DFT results

Formula	Space group	Case	lab value	Functional	Result
ordered Hg$_{0.5}$Zn$_{0.5}$BeTe$_2$	Pmm2, No. 25	carriers: both	-	HSE06 with spin-orbit coupling where it matters, over all directions	effective mass of electrons 0.23 mₑ
Ge$_2$Bi$_2$S$_2$Te$_3$	R3m, No. 160	+1.6% biaxial strain in the (0001) plane, other dimensions held	-	r²SCAN+rVV10	computed band gap 0.7 eV
Te	R-3, No. 148	-	Te (P3121): volume 33.99 Å³/atom (diffraction)	r²SCAN+rVV10	V/N 35 Å³ per atom
MgTi$_3$O$_6$	R-3, No. 148	-	-	GGA-PBEsol	lowest optical-branch frequency at the BZ center (negative for an imaginary mode) 195.9 1/cm